NbMo2 [I4/mmm]
functional: r2SCAN
bulk modulus: 240 GPa

Ta2Ni3Pt4 [C2/m]
functional: r2SCAN
nearest neighbours (Ta–Ni): 2.58 Å
nearest neighbours (Ni–Pt): 2.62 Å

trigonal Hg₃S₄Se₂Zn₃ [P3m1, No. 156], -1.5% uniaxial strain parallel to [112̄0]
functional: HSE06
volume: 23.9 Å³/atom

orthorhombic Cl₄K₂Sr [Pbam, No. 55]
functional: r2SCAN+rVV10
nearest neighbours (Sr–Cl): 2.84 Å
nearest neighbours (K–Cl): 3.10 Å

rhombohedral CdCl₆MnNa₂ [R3, No. 146]
functional: r2SCAN+U
mean electron effective mass: 0.52 m_e

orthorhombic ordered MgSe₀.₇₅S₀.₂₅ [Pmn2₁, No. 31]
functional: r2SCAN+rVV10 and r2SCAN
largest longitudinal e: 0.52 C/m²
largest longitudinal d: 11.9 pC/N
largest shear d: 15.7 pC/N
size of hydrostatic d: 0.9 pC/N
largest longitudinal g: 168 mV m/N
largest thickness coupling k2: 5.3 %

LiCuMn3Se4 [P-43m]
functional: r2SCAN
bulk modulus: 52 GPa

Cu2MgSiS4 [Pc]
functional: PBEsol
volume: 18.3 Å³/atom
experimental value: Cu2MgSiS4 (Pmn21): volume 18.83 Å³/atom (293 K, diffraction)

PuF4 [Fmmm]
functional: r2SCAN+rVV10
hole mass (along b): 3.0 m_e
hole mass (along c): 39 m_e

monoclinic Cu₂Zn₅ [C2/c, No. 15]
functional: r2SCAN
states at the Fermi level: 0.21 per eV per atom

crystalline Nb₃ZrN₄/a-ZrO₂ interface, interfacial oxygen 4.5 nm⁻²
functional: r2SCAN
remark: a learned potential made the glass
work function of the parted electrode: 5.845 eV

Pt10PbGe [P-1]
functional: PBEsol
density of states within about 0.4 eV of the Fermi level: 0.766 states/eV per atom